First-principles data

NdPtAl in Pnma, #62 / r²SCAN / colour CIELAB (L*): 78 / colour CIELAB (a*): 1 / colour CIELAB (b*): 4 / colour CIELAB (C*): 4
NASICON-type BaZr₄(PO₄)₆, Al-on-Zr substitution, 6c site (0, 0, 0.15), most favorable growth conditions for this defect / r2SCAN with HSE06 band edges (remark: further charges may be stable) / formation energy with Fermi level at valence band top (charge 0): 1.76 eV / formation energy with Fermi level at valence band top (charge -1): 3.48 eV
lanthanum oxyorthosilicate in C2/c, #15, F-on-O substitution, 4e site (0, 0.25, 0.25) / r2SCAN with HSE06 band edges / zero phonon line (hole capture at charge 0): 4.97 eV / mean phonon energy (hole capture at charge 0): 48 meV / emission peak if radiative (hole capture at charge 0): 4.05 eV
amorphous Zr56Ti44 oxide / r2SCAN+rVV10 (remark: a learned potential made the glass; this method failed its lab check; its conductivities tend to be low) / Allen-Feldman thermal conductivity at 300 K: 1.09 W/(m K) / thermal diffusivity at 300 K: 0.422 mm²/s
Ca2NbVO6 in P-1 / r2SCAN+U / shear modulus: 91.8 GPa / Young's modulus: 235 GPa / Poisson ratio: 0.28 / density: 4.54 g/cm³ / hydrostatic bulk modulus: 176 GPa / universal anisotropy index: 0.18
TlAgZrTe₃ in P2₁/m, #11 / r2SCAN+rVV10 / theoretical band gap: 0.39 eV
YIn₄ in Imma, #74 / r²SCAN / mean Bader basin volume (Y): 18.1 Å³ / mean Bader basin volume (In): 26.8 Å³
wurtzite-stannite copper zinc germanium sulfide in Pmn2₁, #31, electron transport / HSE06+SOC / Seebeck coefficient at 600 K (doping 1e+18 per cm³): -410 μV/K / Seebeck coefficient at 600 K (doping 1e+19 per cm³): -224 μV/K / Seebeck coefficient at 600 K (doping 1e+20 per cm³): -119 μV/K / Seebeck coefficient at 600 K (doping 1e+21 per cm³): -76 μV/K
amorphous N₀.₅₃₅Si₀.₄₆₅ (density 2.68 g/cm³) / r2SCAN+rVV10 (remark: a learned potential made the glass) / electronic dielectric constant: 4.73 / static dielectric constant: 8.74
Hf2Cr3Si in P63/mmc / r²SCAN / absorption of a small sphere in water (400 to 700 nm): 12 μm²/μm³ / absorption of a small sphere in water (700 to 1350 nm): 3.6 μm²/μm³
HfZrS₂Se₂ in C2/m, #12, atomically thin sheet, 3-layer / r2SCAN+D3(BJ) / surface electron affinity: 5.20 eV
Li₃TbBi₂ in P-3m1, #164, hole transport / HSE / Seebeck coefficient at 300 K (doping 1e+18 per cm³): 30 μV/K / Seebeck coefficient at 300 K (doping 1e+19 per cm³): 108 μV/K / Seebeck coefficient at 300 K (doping 1e+20 per cm³): 41 μV/K
amorphous O₀.₆₃₆₄La₀.₁₈₁₈Si₀.₁₈₁₈, As-on-Si substitution, site-averaged, E_F at the VBM, relative to black As and elemental Si / r²SCAN (remark: the same calculation in HSE06 failed its lab check; a learned potential made the glass) / formation energy (charge +1): 3.34 eV / formation energy (charge 0): 6.06 eV / formation energy (charge -1): 7.34 eV
Nb₃Mn₂Pd in I4₁/amd, #141, double counting: fixed, bands: r2scan, kelvin: 600 / r2SCAN+DMFT at 600 K with a fixed double counting, paramagnetic / paramagnet's gap by DMFT: 0.0 eV / largest instantaneous local moment along one axis by DMFT: 2.59 μB
MgGa2SnAs4 in I-42m, Cr on Sn's site, in the growth that favours it most / r2SCAN+rVV10 with HSE06 band edges (remark: further charges may be stable) / formation energy with Fermi level at valence band top (charge +1): 2.11 eV / formation energy with Fermi level at valence band top (charge 0): 1.70 eV / formation energy with Fermi level at valence band top (charge -1): 2.23 eV / formation energy with Fermi level at valence band top (charge -2): 3.63 eV
YRhSb₂ in P4/nmm, #129 / r²SCAN / resistivity times mean free path along worst axis: 31.5 ×10⁻¹⁶ Ω m² / spin polarisation of current: 20 %
I-42d ZnGeAs2(110) on P-4m2 AlInP2(100) [zincblende (110)] / r2SCAN+rVV10 (remark: not checked against measurements) / valence offset (film less substrate): 0.71 eV / conduction offset (film less substrate): -0.50 eV
InAsTe3 in P21/m / r2SCAN+SOC (remark: The undoped crystal's own electrons and holes change the coefficient by 10 μV/K or more up to 10²⁰ per cm³ at 300 K, up to 10²¹ at 600 K and up to 10²¹ at 900 K, and the second set's often at heavier doping and lower temperature too. Those values, of which some even have their sign reversed, hang on the overlap, and on giving electrons and holes the same relaxation time. r2SCAN can close a real gap. HSE06 gives these bands a gap of 0.09 eV) / undoped conductivity over relaxation time (300 K): 4.1 ×10¹⁸ per Ω m s / undoped conductivity over relaxation time (600 K): 8.1 ×10¹⁸ per Ω m s / undoped conductivity over relaxation time (900 K): 14 ×10¹⁸ per Ω m s
Sr₃W₂O₉ in C2/c, #15, F-on-O substitution, Wyckoff position 8f (0.12, 0.48, 0.91), at the chemical potential limit most favorable to the defect / r2SCAN with HSE06 band edges (remark: further charges may be stable) / formation energy with Fermi level at valence band top (charge +1): -2.72 eV / formation energy with Fermi level at valence band top (charge 0): 0.85 eV
C₁₂H₈Cl₂FeO₄S₈ in P-1, #2 / r2SCAN+rVV10 / bulk over shear modulus: 2.24 / longitudinal sound speed: 3.57 km/s / transverse sound speed: 1.89 km/s / mean sound speed: 2.11 km/s / Debye temperature: 261 K / minimum lattice thermal conductivity: 0.71 W/(m K)
TaRuCo in P6₃/mmc, #194, +3% strain along the [0001] axis, no transverse cell relaxation / HSE / theoretical band gap: 0.00 eV
Li3MnSbO6 in C2 / r2SCAN+U shifted to the HSE06 gap / refractive index at 589 nm (perpendicular to the ab plane): 1.93 / refractive index at 589 nm (along a): 2.09 / refractive index at 589 nm (along b): 2.12
Sc₄SbTe₃ in P2/c, #13 / MS-B86bl (remark: doubtful: it includes the strain energy of another functional's geometry) / formation energy: -1.10 eV/atom
HfZrGa6 in P4/mmm / r²SCAN / states at the Fermi level: 0.40 per eV per atom
Sr2CaP2 in Cmc21, at 300 K / r2SCAN+rVV10 / cubic forces at classical thermal displacements percent of harmonic: 17 / four phonon percent of heat carrying phonons scattering: 5 / tunnelling percent of conductivity: 8
Y2IrSn in P4/mmm / r²SCAN / mean Bader basin volume (Y): 15.7 Å³ / mean Bader basin volume (Ir): 28.3 Å³ / mean Bader basin volume (Sn): 33.9 Å³
YInO3 in P63cm, electrons / r2SCAN+SOC / highest power factor over relaxation time (300 K): 2.5 ×10¹⁰ W/(m K² s) / highest power factor over relaxation time (600 K): 7.4 ×10¹⁰ W/(m K² s) / highest power factor over relaxation time (900 K): 13 ×10¹⁰ W/(m K² s)
rutile SnO2 in P42/mnm / PET-OMat-S+D3(BJ) (machine-learned potential) / volume: 12.4 Å³/atom; vs experiment: volume = 11.97 Å³/atom (diffraction)
Y₅NiCu₄ in P4/mmm, #123 / r²SCAN / resistivity times mean free path along worst axis: 18.4 ×10⁻¹⁶ Ω m²
La₃BiTe₃ in R-3, #148 / r2SCAN+rVV10 / distance to the next valence band: 0.00 eV
CuAu2InO6 in C2/c, electrons / r2SCAN+SOC (remark: The undoped crystal's own electrons and holes change the coefficient by 10 μV/K or more up to 10¹⁸ per cm³ at 600 K and up to 10²⁰ at 900 K, and the second set's often at heavier doping and lower temperature too. Those values hang on the gap, and on giving electrons and holes the same relaxation time. r2SCAN usually makes a gap too narrow. HSE06 gives these bands a gap of 1.81 eV) / Seebeck coefficient at 300 K (doping 1e+18 per cm³): -677 μV/K / Seebeck coefficient at 300 K (doping 1e+19 per cm³): -479 μV/K / Seebeck coefficient at 300 K (doping 1e+20 per cm³): -281 μV/K / Seebeck coefficient at 300 K (doping 1e+21 per cm³): -88 μV/K
Rb₃Nd₂TbS₆ in C2/m, #12 / r2SCAN+rVV10 / electron mass (along b): 0.50 m_e / electron mass (along a): 0.51 m_e / electron mass (normal to the ab plane): 0.70 m_e